Computed values

tetragonal InGaAsP (P-4m2), -1.5% [001] uniaxial strain | GFN1-xTB (tight binding) (remark: without LO-TO splitting) | highest optical phonon frequency at Γ 350 cm^-1
YScSe3 (Pnma) | DFT-r2SCAN | crystallographic density Dx 5.07 g/cm3 | E_compound − E_competing phases 22 meV/atom | cohesive energy Ec 5.21 eV atom⁻¹
tetragonal Hf3CoNi2 (P4/mmm) | DFT-r2SCAN | mean atomic volume 15.8 A^3/atom
rhombohedral Sb4Te2Se (R-3m) | r2SCAN+rVV10 | Fermi-level density of states 0.038 per eV per atom
trigonal AgRhS2 (P3m1) | r2SCAN+rVV10 | computed Eg (direct) 1.03 eV
Mn3Sn2 (Pnma), -1.5% biaxial strain in the (001) plane | DFT-HSE06 | DOS near EF (about ±0.4 eV) 0.362 states/eV per atom | DOS spin polarization near EF -12.21 % | largest on-site spin moment 4.326 μ_B; vs experiment: unstrained Mn3Sn2 (Pnma): ordered moment = 2.3 μB (powder, for Mn, neutron diffraction at low temperature)
trigonal ScTiSbO6 (P-31c), Cr replacing Sc (CrSc) | r2SCAN with HSE06 band edges | number of unpaired spins in charge state +3 0.00 | number of unpaired spins in charge state +2 1 | number of unpaired spins in charge state +1 2 | number of unpaired spins in charge state 0 3 | number of unpaired spins in charge state -1 4
rhombohedral K4CdAs2 (R-3m), hole carriers | r2SCAN with spin–orbit coupling (remark: The undoped crystal's own electrons and holes change the coefficient by 10 μV/K or more up to 10¹⁹ per cm³ at 900 K, and the second set's often at heavier doping and lower temperature too. Those values, of which some even have their sign reversed, hang on the gap, and on giving electrons and holes the same relaxation time. r2SCAN usually makes a gap too narrow. HSE06 gives these bands a gap of 1.28 eV) | S at carrier concentration 1e+18 cm⁻³ and T = 600 K 783 μV/K | S at carrier concentration 1e+19 cm⁻³ and T = 600 K 587 μV/K | S at carrier concentration 1e+20 cm⁻³ and T = 600 K 388 μV/K | S at carrier concentration 1e+21 cm⁻³ and T = 600 K 186 μV/K
rhombohedral Sn3Sb8 (R-3m) | r2SCAN+rVV10 | average Sn Bader charge 0.38 e | average Sb Bader charge -0.14 e
1L-PtSTe/1L-MoxW1−xS2 (x = 0.25) | HSE06 with r2SCAN's spin-orbit shift | computed energy gap of Mo0.25W0.75S2 2.048 eV | computed energy gap of PtSTe 1.230 eV
tetragonal BaGa3Al4 (P4/mmm), neutral H interstitial (H_i), 32-atom supercell, elemental reference states | DFT-PBEsol | formation energy 0.42 eV
zinc-blende GaAs (F-43m), Sr on Ga's site | DD-RSH-CAM | full width at half maximum of the emission band at room temperature for electron capture at charge 0 0.35 eV